Calculated properties

r2SCAN+rVV10 predicts that Pt₆UEr in P4/mmm, tetragonal has a ΔHf of -1.0 eV atom⁻¹.
r²SCAN predicts that NbV₄B₄ in I4/m, tetragonal has a ΔHf of -0.4 eV atom⁻¹.
r2SCAN+rVV10 predicts that CsEu2I5 in P21/c has a ΔHf of -1.9 eV atom⁻¹.
r²SCAN gives LiSiON in Pca21 a ΔHf of -2.0 eV atom⁻¹.
HSE predicts that AlCu₃ in P3m1, trigonal (remark: doubtful: it includes the strain energy of another functional's geometry) has a ΔHf of 0.0 eV atom⁻¹. Experiment gives AlCu3 (phase not stated) a formation enthalpy of -16.8 kcal/mol (298 K).
r2SCAN+rVV10 gives CaZn2Te3 in Cc a ΔHf of -0.8 eV atom⁻¹.
r²SCAN predicts that Sr2ScF7 in P21/c has a ΔHf of -4.3 eV atom⁻¹.
r2SCAN+rVV10 predicts that NdCe₂Tl₃S₆ in C2/m, monoclinic has a ΔHf of -1.7 eV atom⁻¹.
rev-vdW-DF2 predicts that ScRh3 in Pm-3m has a ΔHf of -0.6 eV atom⁻¹. Measurements on it find a formation enthalpy of -207 kJ/mol (by direct synthesis calorimetry).
r²SCAN predicts that GaAu₆Sr₂Si in R-3m, rhombohedral has a ΔHf of -0.5 eV atom⁻¹.
r2SCAN+rVV10 gives ordered MoTe₀.₅Se₁.₅ in P3m1, trigonal a ΔHf of -0.6 eV atom⁻¹.
rVV10 gives C₄Cl₄S₃ in P-1, triclinic a ΔHf of -0.1 eV atom⁻¹.